Calculated properties

hexagonal LaAuSb [P6_3mc]; rSCAN; DOS within ~0.2 eV of EF 0.467 states/eV per atom
monoclinic K2UNp2Se6 [C2/m]; r²SCAN+rVV10; density of states effective mass for electrons 3.6 m₀; effective DOS Nc (T = 300 K) 1.7e+20 per cm³; separation between the lowest conduction band and the next one of the same spin 0.42 eV; effective mass (holes) 6.1 m₀; hole DOS effective mass 11 m₀; effective density of states in the valence band at room temperature 9e+20 per cm³
alpha-tin, biaxial ε∥ = -1%, (111) plane; PBEsol; volume per atom 34.5 Å3/atom [expt.: unstrained Sn (Fd-3m): volume 34.19 Å³/atom (diffraction)]
TaW2Ga2B4 [Immm]; r2SCAN; net magnetization 0.00 Bohr magnetons per atom
monoclinic Zn2Ta2O7 [C2/c], mobile holes (h⁺); r²SCAN+SOC; Seebeck coefficient α for a doping density of 1e+18/cm³ at room temperature 685 uV/K; Seebeck coefficient α for a doping density of 1e+19/cm³ at room temperature 487 uV/K; Seebeck coefficient α for a doping density of 1e+20/cm³ at room temperature 294 uV/K; Seebeck coefficient α for a doping density of 1e+21/cm³ at room temperature 131 uV/K
K3Bi3USe8 [R-3m]; r²SCAN+rVV10 shifted to the HSE06 gap; E_onset (direct absorption, α = 10/μm) 3.65 eV; direct absorption coefficient at 589 nm 0.00 per μm; ideal PCE at 0.5 μm absorber thickness (direct transitions only) 5.9 %
triclinic Mn2RuIr6 [P-1]; r2SCAN; Mn 3d PDOS at EF (states/eV/Mn atom) 0.60; Ru 4d PDOS at EF (states/eV/Ru atom) 1.10; Ir 5d PDOS at EF (states/eV/Ir atom) 0.91
trigonal BaCo2P2 [P3_221]; r2SCAN; ΔEf -0.62 eV/atom
monoclinic Ba3Sn2Bi2 [C2/m]; r²SCAN+rVV10; ΔEf -0.82 eV/atom
tetragonal Mg3GaAlTe4 [I-4m2]; r²SCAN+rVV10 with independent particles and HSE06's gap, at long wavelengths; static birefringence Δn (IPA) 0.098; independent-particle refractive index in the long-wavelength limit 2.59
orthorhombic Hf6Fe5Ni [Immm]; r2SCAN; Ni-site Vzz -4.65 ×10²¹ V/m²; quadrupole asymmetry parameter for nickel 0.05; modulus of the nickel nuclear quadrupole coupling e²Qq/h 18.2 MHz; Ni NQR frequency ν_NQR (highest line) 9.12 MHz
α-quartz SiO2 [P3221], S on O's site next to interstitial H; HSE06; (+/-) thermodynamic transition level above the valence band edge 5.03 eV; (+/-) thermodynamic transition level below the conduction band edge 2.76 eV
zinc telluride, diffusion of Zn-site Al via Zn vacancies, q = -1; HSE06; ΔEm for 3D migration 1.51 eV; highest TS energy among impurity hops 1.51 eV
monoclinic NaGd2OsO6 [P2_1/c]; r2SCAN; convex hull distance ΔE_hull 0.0 meV/atom; cohesive energy of the solid 6.04 eV/atom; theoretical density 8.28 g/cc; ΔEf with SOC -2.611 eV/atom
rhombohedral Y4P3 [R-3m]; r²SCAN+rVV10; elastic shear modulus 42.9 GPa; Young's modulus (Y) 107 GPa; Poisson's ratio 0.25; theoretical density 4.26 g/cc; hydrostatic bulk modulus 69.3 GPa; universal anisotropy index A^U 0.07
monoclinic Ca2CrRe2O12 [P2_1]; r2SCAN; theoretical density 4.02 g/cc; decomposition energy ΔEd (compound minus competing phases) 29 meV/atom; cohesive energy of the solid 5.61 eV/atom